compound & space group & method & result & observed \\
\hline
C-type chromium metaphosphate & - & r2SCAN+U & rigidity modulus 54.9 GPa; modulus of elasticity in tension 128 GPa; negative ratio of transverse to axial strain 0.16; density 3.09 g/cm³; bulk modulus 62.2 GPa; universal anisotropic index 0.34 & - \\
Al2Pd4Sc3 & P-3m1 & r2SCAN & rigidity modulus 37.2 GPa; modulus of elasticity in tension 101 GPa; negative ratio of transverse to axial strain 0.36; density 6.81 g/cm³; bulk modulus 118 GPa; universal anisotropic index 0.85 & - \\
Ni9Y2La & R-3m & r2SCAN & rigidity modulus 54.7 GPa; modulus of elasticity in tension 145 GPa; negative ratio of transverse to axial strain 0.32; density 8.09 g/cm³; bulk modulus 137 GPa; universal anisotropic index 0.19 & - \\
Nd2Ni5B4 & C2/m & r2SCAN & rigidity modulus 75.4 GPa; modulus of elasticity in tension 195 GPa; negative ratio of transverse to axial strain 0.29; density 7.66 g/cm³; bulk modulus 157 GPa; universal anisotropic index 0.65 & - \\
ZrMnLa2S6 & P21/c & r2SCAN & rigidity modulus 33.8 GPa; modulus of elasticity in tension 88.2 GPa; negative ratio of transverse to axial strain 0.30; density 4.51 g/cm³; bulk modulus 74.0 GPa; universal anisotropic index 0.25 & - \\
Mg2Sr6N & Fm-3m & r2SCAN & rigidity modulus 10.9 GPa; modulus of elasticity in tension 28.0 GPa; negative ratio of transverse to axial strain 0.28; density 2.89 g/cm³; bulk modulus 21.3 GPa; universal anisotropic index 2.1 & - \\
C18H20Cl6N2O2Pt & P-1 & r2SCAN+rVV10 & rigidity modulus 5.1 GPa; modulus of elasticity in tension 13.7 GPa; negative ratio of transverse to axial strain 0.34; density 2.15 g/cm³; bulk modulus 12.8 GPa; universal anisotropic index 4.1 & - \\
half-Heusler RuZrTe & - & r2SCAN & rigidity modulus 66.7 GPa; modulus of elasticity in tension 174 GPa; negative ratio of transverse to axial strain 0.31; density 8.53 g/cm³; bulk modulus 151 GPa; universal anisotropic index 0.02 & - \\
Pd4ScLa2Si3 & P-4m2 & r2SCAN & rigidity modulus 33.1 GPa; modulus of elasticity in tension 90.6 GPa; negative ratio of transverse to axial strain 0.37; density 7.17 g/cm³; bulk modulus 115 GPa; universal anisotropic index 0.60 & - \\
Rh2BaO4 & Pmmn & r2SCAN & rigidity modulus 45.7 GPa; modulus of elasticity in tension 123 GPa; negative ratio of transverse to axial strain 0.34; density 6.73 g/cm³; bulk modulus 131 GPa; universal anisotropic index 1.7 & - \\
WFeLaCaO6 & P1 & r2SCAN+U & rigidity modulus 56.4 GPa; modulus of elasticity in tension 151 GPa; negative ratio of transverse to axial strain 0.33; density 6.84 g/cm³; bulk modulus 150 GPa; universal anisotropic index 0.24 & - \\
CoOs2As6 & P-1 & r2SCAN & rigidity modulus 121 GPa; modulus of elasticity in tension 292 GPa & - \\
ZnCu2TeO6 & C2/c & r2SCAN & rigidity modulus 33.5 GPa; modulus of elasticity in tension 92.8 GPa; negative ratio of transverse to axial strain 0.39; density 5.52 g/cm³; bulk modulus 132 GPa; universal anisotropic index 2.0 & - \\
BiPtBa & P-6m2 & r2SCAN+rVV10 & rigidity modulus 20.3 GPa; modulus of elasticity in tension 54.4 GPa; negative ratio of transverse to axial strain 0.34; density 9.75 g/cm³; bulk modulus 51.2 GPa; universal anisotropic index 0.69 & - \\
InNi2Sc2 & Cmmm & r2SCAN & rigidity modulus 39.6 GPa; modulus of elasticity in tension 105 GPa; negative ratio of transverse to axial strain 0.32; density 6.16 g/cm³; bulk modulus 97.8 GPa; universal anisotropic index 1.5 & - \\
SrPdGaSn & R3m & r2SCAN & rigidity modulus 27.7 GPa; modulus of elasticity in tension 72.0 GPa; negative ratio of transverse to axial strain 0.30; density 6.39 g/cm³; bulk modulus 58.4 GPa; universal anisotropic index 0.23 & - \\
In2S3 (indium sulfide) & Imm2 & r2SCAN+rVV10 & rigidity modulus 14.2 GPa; modulus of elasticity in tension 36.8 GPa; negative ratio of transverse to axial strain 0.29; density 4.18 g/cm³; bulk modulus 29.0 GPa; universal anisotropic index 2.8 & In2S3 (I41/amd): density = 4.63 g/cm³, bulk modulus = 57 GPa (powder, 300 K, synchrotron X-ray diffraction in a diamond anvil cell) \\
BaMo3O10 & P21/c & r2SCAN & rigidity modulus 30.8 GPa; modulus of elasticity in tension 76.7 GPa; negative ratio of transverse to axial strain 0.25; density 5.00 g/cm³; bulk modulus 42.7 GPa; universal anisotropic index 1.3 & - \\
MoPt2-type Pt2V & Immm & r2SCAN & rigidity modulus 119 GPa; modulus of elasticity in tension 306 GPa; negative ratio of transverse to axial strain 0.29; density 16.8 g/cm³; bulk modulus 240 GPa; universal anisotropic index 0.84 & - \\
Zn3CuIrLi & P3m1 & r2SCAN & rigidity modulus 41 GPa; modulus of elasticity in tension 110 GPa & - \\
ZnAl4As4Se & R3m & r2SCAN+rVV10 & rigidity modulus 41 GPa; modulus of elasticity in tension 105 GPa & - \\
SrS2O7 & P-1 & r2SCAN & rigidity modulus 6.6 GPa; modulus of elasticity in tension 17.0 GPa; negative ratio of transverse to axial strain 0.29; density 2.32 g/cm³; bulk modulus 4.2 GPa; universal anisotropic index 16 & - \\
Al2Si2O9H4 & Cc & r2SCAN+rVV10 & rigidity modulus 24.1 GPa; modulus of elasticity in tension 62.3 GPa; negative ratio of transverse to axial strain 0.29; density 2.67 g/cm³; bulk modulus 47.0 GPa; universal anisotropic index 17 & density = 2.6 g/cm³ (nacrite, specific gravity); Al2Si2O9H4 (kaolinite, P1): shear modulus = 19.7 GPa, Young's modulus = 51.97 GPa, Poisson's ratio = 0.319, bulk modulus = 47.9 GPa \\
Fe8La21C12Sb7 & Fm-3m & r2SCAN & rigidity modulus 32.1 GPa; modulus of elasticity in tension 81.9 GPa; negative ratio of transverse to axial strain 0.28; density 6.41 g/cm³; bulk modulus 60.8 GPa; universal anisotropic index 0.00 & - \\
Sc2HfGa5 & I4mm & r2SCAN & rigidity modulus 37.5 GPa; modulus of elasticity in tension 99.4 GPa; negative ratio of transverse to axial strain 0.33; density 7.17 g/cm³; bulk modulus 95.7 GPa; universal anisotropic index 0.41 & - \\
Ga2ZnPt2Sr & P-3m1 & r2SCAN & rigidity modulus 28.4 GPa; modulus of elasticity in tension 77.1 GPa; negative ratio of transverse to axial strain 0.36; density 9.70 g/cm³; bulk modulus 85.3 GPa; universal anisotropic index 1.9 & - \\
Al4Ga7As11 & Imm2 & r2SCAN & rigidity modulus 47 GPa; modulus of elasticity in tension 115 GPa & - \\
Al3MnMg2 & Cmcm & r2SCAN & rigidity modulus 56.8 GPa; modulus of elasticity in tension 134 GPa; negative ratio of transverse to axial strain 0.18; density 2.97 g/cm³; bulk modulus 70.5 GPa; universal anisotropic index 0.08 & - \\
Rb3Au3Sb2 & R-3m & r2SCAN+rVV10 & rigidity modulus 9.6 GPa; modulus of elasticity in tension 25.3 GPa; negative ratio of transverse to axial strain 0.31; density 7.02 g/cm³; bulk modulus 22.0 GPa; universal anisotropic index 1.8 & - \\
antiperovskite Cu3PtN & - & r2SCAN & rigidity modulus 63 GPa; modulus of elasticity in tension 171 GPa & - \\
Al4PtCoY2 & Amm2 & r2SCAN & rigidity modulus 54.8 GPa; modulus of elasticity in tension 139 GPa; negative ratio of transverse to axial strain 0.27; density 6.06 g/cm³; bulk modulus 98.0 GPa; universal anisotropic index 0.63 & - \\
MnCaGe & P4/nmm & r2SCAN & rigidity modulus 44 GPa; modulus of elasticity in tension 105 GPa & - \\